Simulation summary

With r2SCAN meta-GGA, we obtain for N8Sc3Ta3Ti in R-3m a K_0 of 254 GPa.

Calculations on Co2F8LiNi in Cmmm with HSE06 hybrid DFT yield a calculated E_g of 0.44 eV.

Calculations on HfZrPd2Sn2 in Pm with r2SCAN meta-GGA yield an electron effective mass along [010] of 0.56 m_e, an effective mass of conduction electrons along a direction inclined 19° to the reciprocal lattice vector a* of 0.57 m_e and an electron effective mass at 19° from the c axis of 0.58 m_e.

Calculations on the (10-10) facet of Ge2MnZr6 in P-62m (Zr termination above Ge) with r2SCAN meta-GGA yield a surface energy of 1.72 J/m^2.

Calculations on MoBr3 in P63/mcm with r²SCAN+U+rVV10 yield a magnetic transition temperature from mean-field theory (MFT) of 602 K, a Curie–Weiss temperature of -640 K, a magnon bandwidth of 101 meV, a maximum spin-wave velocity of 49 km/s and a lowest magnon velocity of 6.0 km/s.

With r²SCAN + SOC, we obtain for conduction electrons in BeLiSb in P63mc (remark: The undoped crystal's own electrons and holes change the coefficient by 10 μV/K or more up to 10¹⁸ per cm³ at 900 K, and the second set's often at heavier doping and lower temperature too. Those values hang on the gap, and on giving electrons and holes the same relaxation time. r2SCAN usually makes a gap too narrow. HSE06 gives these bands a gap of 1.12 eV) a thermoelectric power (TEP) at 300 K with doping of 1e+18 per cubic centimetre of -538 μV/K, a thermoelectric power (TEP) at 300 K with doping of 1e+19 per cubic centimetre of -342 μV/K, a thermoelectric power (TEP) at 300 K with doping of 1e+20 per cubic centimetre of -159 μV/K and a thermoelectric power (TEP) at 300 K with doping of 1e+21 per cubic centimetre of -60 μV/K.

With r2SCAN meta-GGA, we obtain for Ba2BiInPd6 in C2/m a mean Bader charge on barium atoms of 1.35 e, a mean Bader charge on palladium atoms of -0.51 e, a mean Bader charge on indium atoms of 0.41 e and a mean Bader charge on bismuth atoms of -0.02 e.

Calculations on holes in YGaTe3 in Ama2 with HSE06 + SOC yield a thermoelectric power (TEP) at 900 K with doping of 1e+18 per cubic centimetre of 476 μV/K, a thermoelectric power (TEP) at 900 K with doping of 1e+19 per cubic centimetre of 350 μV/K, a thermoelectric power (TEP) at 900 K with doping of 1e+20 per cubic centimetre of 168 μV/K and a thermoelectric power (TEP) at 900 K with doping of 1e+21 per cubic centimetre of 68 μV/K.

Calculations on AgPuRbTe3 in Cmcm with r²SCAN+rVV10 yield a splitting between the top valence band and the next same-spin band of 0.00 eV.

With r²SCAN+rVV10 shifted to the HSE06 gap, we obtain for Br12RhY7 in R-3 a refractive index at 589 nm (E ⊥ c) of 1.93 and a refractive index n_c at 589 nm of 2.26.

Calculations on H at an interstitial site (H_i) in BeN4Si2Zn in I-4 (at the defect's most favorable μ limit) with r²SCAN with HSE06 band edges yield a ΔH_f (E_F = E_VBM + E_g/2) of 1.64 eV.

Calculations on barium triselenide in P-421m with r²SCAN+rVV10 yield a mean atomic volume of 28.2 A^3/atom. When it is measured, the volume is 28.15 Å³/atom (diffraction).